When PbTiO3 in P4mm (at 4 GPa) is calculated with HSEsol, the calculated bandgap energy is 2.72 eV.

We ran DFT (r2SCAN) on WCrCo2B2 in Pmn21 and found that its calculated bandgap energy is 0.00 eV.

We ran revPBE on a sheet of WS2 and found that its calculated bandgap energy is 1.92 eV.

We ran DFT (PBEsol) on ThRh2B2 in I4/mmm and found that its calculated bandgap energy is 0.00 eV.

When cadmium dichloride in R-3m is calculated with PBE+D3(BJ), the calculated bandgap energy is 3.45 eV. When it is measured, the band gap is 6.4 eV (single crystal, near-normal-incidence reflectance).

When V2Be3Ge in P63/mmc is calculated with DFT (r2SCAN), the calculated bandgap energy is 0.00 eV.

When strontium titanium trioxide in R-3 is calculated with hybrid DFT (HSE06), the calculated bandgap energy is 5.42 eV. Experiment gives SrTiO3 (cubic perovskite, Pm-3m) a band gap of 3.2 eV.

We ran HSE06+D3 on Y2ZnSe4 spinel and found that its calculated bandgap energy is 1.02 eV.